KZn2CdB2O6F (P-31c, Z = 2, 295 K, diffraction) | measured | unit-cell volume 333.1 Å³, or 12.81 Å³ per atom
HfV2 (Fd-3m, 24 atoms per cell, hydrogen-free compound) | measured | unit-cell volume 400.3 Å³, or 16.68 Å³ per atom
Fe (α (bcc), Im-3m, 2 atoms per cell, 298 K) | measured | unit-cell volume 23.54 Å³, or 11.77 Å³ per atom
H6C6NClO2 (P21/m, Z = 2, 293 K, diffraction) | measured | unit-cell volume 353.3 Å³, or 11.04 Å³ per atom